HSE run on Tl4PbSe3 in I4/mcm finished: calculated smallest direct gap = 0.20 eV [experiment: Tl4PbSe3 (tetragonal, P4/ncc): band gap = 0.34 eV (single crystal, ellipsometry / UV-vis diffuse reflectance)]
r2SCANh run on LiYCl4 in I41/a finished: calculated smallest direct gap = 5.84 eV, theoretical density = 2.92 g cm⁻³, decomposition energy ΔEd (compound minus competing phases) = 10 meV atom⁻¹
HSE run on zircon thorium orthogermanate finished: calculated smallest direct gap = 6.02 eV, theoretical density = 7.13 g cm⁻³, decomposition energy ΔEd (compound minus competing phases) = -33 meV atom⁻¹ [experiment: density = 7.16 g/cm³ (zircon (β), X-ray density)]
HSE run on AgAlSiTe4 in I-4 finished: calculated smallest direct gap = 2.33 eV, calculated band gap including spin-orbit coupling = 1.90 eV
HSE run on Y6PtI10 in P-1 finished: calculated smallest direct gap = 1.22 eV
HSE run on pyrargyrite (Ag3SbS3) in R3c finished: calculated smallest direct gap = 2.57 eV, theoretical density = 5.43 g cm⁻³, decomposition energy ΔEd (compound minus competing phases) = -5 meV atom⁻¹ [experiment: density = 5.82 g/cm³ (pyrargyrite, calculated from X-ray cell)]
HSE run on BeCN2 in P1 finished: calculated smallest direct gap = 3.33 eV
HSE run on BiI2Br in C2/m finished: calculated smallest direct gap = 2.51 eV
HSE run on La2TiVO6 in R-3 finished: calculated smallest direct gap = 2.01 eV, theoretical density = 6.42 g cm⁻³
r2SCAN+rVV10 run on aluminium arsenide (AlAs) finished: calculated smallest direct gap = 2.66 eV [experiment: smallest direct gap = 3.03 eV (zinc blende, 300 K)]
HSE run on RaBa2Cl6 in P-62m finished: calculated smallest direct gap = 5.88 eV
HSE run on RbNaMg2H6 in Fm-3m finished: calculated smallest direct gap = 4.08 eV
HSE run on Tl3CdF5 in P4/nmm finished: calculated smallest direct gap = 3.99 eV
HSE run on Cs3InAs2 in Ibam finished: calculated smallest direct gap = 1.20 eV
HSE run on MgBe4SiP2 in R-3m finished: calculated smallest direct gap = 1.56 eV
HSE run on Li2AgBiBr6 in C2 finished: calculated smallest direct gap = 3.63 eV